formula & space group & case & experiment & theory & result \\
\hline
PaMgCSb & P4/nmm & temperature: 300 & - & Boltzmann equation in r2SCAN & directionally averaged lattice thermal conductivity κ$_L$ at room temperature from the r2SCAN phonon BTE 6.63 W m-1 K-1; κ$_{lat}$ along the lowest-conductivity axis (T = 300 K, r²SCAN) 2.23 W m-1 K-1; ratio of the largest to the smallest principal lattice thermal conductivity at room temperature calculated with r2SCAN 4; mode-averaged phonon linewidth normalized by frequency at room temperature with the r2SCAN meta-GGA 1.4 %; relative coherence contribution to the lattice thermal conductivity at room temperature (BTE, r2SCAN) 1.70 % \\
copper titanium tantalum oxide (Cu$_3$TiTa$_3$O$_{11}$) & C2, No. 5 & temperature: 300 & - & Boltzmann equation in r2SCAN & directionally averaged lattice thermal conductivity κ$_L$ at room temperature from the r2SCAN phonon BTE 1.79 W m-1 K-1; r2SCAN Boltzmann-equation mean phonon linewidth relative to frequency at room temperature 3.84 %; relative coherence contribution to the lattice thermal conductivity at room temperature (BTE, r2SCAN) 43.21 % \\
ordered Hg$_{0.5}$Cd$_{0.5}$AsP & P4$_1$, No. 76 & temperature: 300 & - & Boltzmann equation in r2SCAN & directionally averaged lattice thermal conductivity κ$_L$ at room temperature from the r2SCAN phonon BTE 1.32 W m-1 K-1; 300 K lattice thermal conductivity (LTC) in the lowest-κ direction from r2SCAN Boltzmann transport calculations 1.29 W m-1 K-1; ratio of largest to smallest principal lattice thermal conductivity at room temperature from the phonon Boltzmann equation at the r²SCAN level 1.03; r2SCAN Boltzmann-equation mean phonon linewidth relative to frequency at room temperature 1.88 %; relative coherence contribution to the lattice thermal conductivity at room temperature (BTE, r2SCAN) 5.91 % \\
gallium aluminum oxide (GaAlO$_3$) & R3c, No. 161 & temperature: 300 & - & Boltzmann equation in r2SCAN & directionally averaged lattice thermal conductivity κ$_L$ at room temperature from the r2SCAN phonon BTE 17.16 W m-1 K-1; κ$_{lat}$ along the lowest-conductivity axis (T = 300 K, r²SCAN) 16.2 W m-1 K-1; ratio of largest to smallest principal lattice thermal conductivity at room temperature from the phonon Boltzmann equation at the r²SCAN level 1.18; r2SCAN Boltzmann-equation mean phonon linewidth relative to frequency at room temperature 1.30 %; relative coherence contribution to the lattice thermal conductivity at room temperature (BTE, r2SCAN) 3.00 % \\
strontium hafnium antimonide (Sr$_4$HfSb$_4$) & P$\bar{4}$3n, No. 218 & temperature: 300 & - & Boltzmann equation in r2SCAN+rVV10 & directionally averaged lattice thermal conductivity κ$_L$ at room temperature from the r2SCAN phonon BTE 1.13 W m-1 K-1; 300 K lattice thermal conductivity (LTC) in the lowest-κ direction from r2SCAN Boltzmann transport calculations 1.13 W m-1 K-1; ratio of largest to smallest principal lattice thermal conductivity at room temperature from the phonon Boltzmann equation at the r²SCAN level 1.00; mean phonon Γ/ω (r2SCAN+vdW, 300 K) 2.0 %; coherence fraction κ$_C$/(κ$_P$ + κ$_C$) at room temperature in vdW-corrected r2SCAN 21 % \\
kesterite Ag2ZnGeS4 & I-4 & - & - & Boltzmann equation in r2SCAN & directionally averaged lattice thermal conductivity κ$_L$ at room temperature from the r2SCAN phonon BTE 0.76 W m-1 K-1; 300 K lattice thermal conductivity (LTC) in the lowest-κ direction from r2SCAN Boltzmann transport calculations 0.66 W m-1 K-1; ratio of largest to smallest principal lattice thermal conductivity at room temperature from the phonon Boltzmann equation at the r²SCAN level 1.22; r2SCAN Boltzmann-equation mean phonon linewidth relative to frequency at room temperature 4.18 %; relative coherence contribution to the lattice thermal conductivity at room temperature (BTE, r2SCAN) 16.10 % \\
Cs4Ge3Si & P-43n & temperature: 300 & - & Boltzmann equation in r2SCAN & directionally averaged lattice thermal conductivity κ$_L$ at room temperature from the r2SCAN phonon BTE 0.34 W m-1 K-1; 300 K lattice thermal conductivity (LTC) in the lowest-κ direction from r2SCAN Boltzmann transport calculations 0.34 W m-1 K-1; ratio of largest to smallest principal lattice thermal conductivity at room temperature from the phonon Boltzmann equation at the r²SCAN level 1.00; mode-averaged phonon linewidth normalized by frequency at room temperature with the r2SCAN meta-GGA 5.3 % \\
Mg$_3$Se$_2$S & Cmc2$_1$, No. 36 & temperature: 300 & - & Boltzmann equation in r2SCAN & directionally averaged lattice thermal conductivity κ$_L$ at room temperature from the r2SCAN phonon BTE 12.02 W m-1 K-1; κ$_{lat}$ along the lowest-conductivity axis (T = 300 K, r²SCAN) 10.84 W m-1 K-1; ratio of largest to smallest principal lattice thermal conductivity at room temperature from the phonon Boltzmann equation at the r²SCAN level 1.26; r2SCAN Boltzmann-equation mean phonon linewidth relative to frequency at room temperature 0.81 %; relative coherence contribution to the lattice thermal conductivity at room temperature (BTE, r2SCAN) 0.94 % \\
rubidium indium antimonide (Rb$_8$In$_{27}$Sb$_{19}$) & R3, No. 146 & temperature: 300 & - & Boltzmann equation in r2SCAN+rVV10 & directionally averaged lattice thermal conductivity κ$_L$ at room temperature from the r2SCAN phonon BTE 0.42 W m-1 K-1; 300 K lattice thermal conductivity (LTC) in the lowest-κ direction from r2SCAN Boltzmann transport calculations 0.42 W m-1 K-1; ratio of largest to smallest principal lattice thermal conductivity at room temperature from the phonon Boltzmann equation at the r²SCAN level 1.03; mean phonon Γ/ω (r2SCAN+vdW, 300 K) 4.4 %; coherence fraction κ$_C$/(κ$_P$ + κ$_C$) at room temperature in vdW-corrected r2SCAN 35 % \\
thortveitite-type Y$_2$Si$_2$O$_7$ & - & temperature: 300 & thermal conductivity = 6.3 W/(m K) (polycrystal, 295 K, steady-state thermoreflectance) & Boltzmann equation in r2SCAN & directionally averaged lattice thermal conductivity κ$_L$ at room temperature from the r2SCAN phonon BTE 8.50 W m-1 K-1; 300 K lattice thermal conductivity (LTC) in the lowest-κ direction from r2SCAN Boltzmann transport calculations 6.34 W m-1 K-1; ratio of largest to smallest principal lattice thermal conductivity at room temperature from the phonon Boltzmann equation at the r²SCAN level 1.70; r2SCAN Boltzmann-equation mean phonon linewidth relative to frequency at room temperature 1.73 %; relative coherence contribution to the lattice thermal conductivity at room temperature (BTE, r2SCAN) 3.42 % \\
ordered Ge$_{0.75}$Si$_{0.25}$O$_2$ & Pmmm, No. 47 & temperature: 300 & - & Boltzmann equation in r2SCAN & directionally averaged lattice thermal conductivity κ$_L$ at room temperature from the r2SCAN phonon BTE 38.52 W m-1 K-1; κ$_{lat}$ along the lowest-conductivity axis (T = 300 K, r²SCAN) 29.4 W m-1 K-1; ratio of largest to smallest principal lattice thermal conductivity at room temperature from the phonon Boltzmann equation at the r²SCAN level 1.78; r2SCAN Boltzmann-equation mean phonon linewidth relative to frequency at room temperature 0.89 %; relative coherence contribution to the lattice thermal conductivity at room temperature (BTE, r2SCAN) 1.31 % \\
CuAu-ordered CuAlSe$_2$ & - & temperature: 300, grain: 20 & - & Boltzmann equation in r2SCAN+rVV10 & directionally averaged lattice thermal conductivity κ$_L$ at room temperature from the r2SCAN phonon BTE 8.39 W m-1 K-1; 300 K lattice thermal conductivity (LTC) in the lowest-κ direction from r2SCAN Boltzmann transport calculations 6.89 W m-1 K-1; ratio of largest to smallest principal lattice thermal conductivity at room temperature from the phonon Boltzmann equation at the r²SCAN level 1.33; r2SCAN Boltzmann-equation mean phonon linewidth relative to frequency at room temperature 1.60 %; relative coherence contribution to the lattice thermal conductivity at room temperature (BTE, r2SCAN) 1.00 %; mean phonon thermal conductivity κ$_{ph}$ at room temperature and 20 nm grain size calculated using r2SCAN with van der Waals corrections 2.5 W m-1 K-1 \\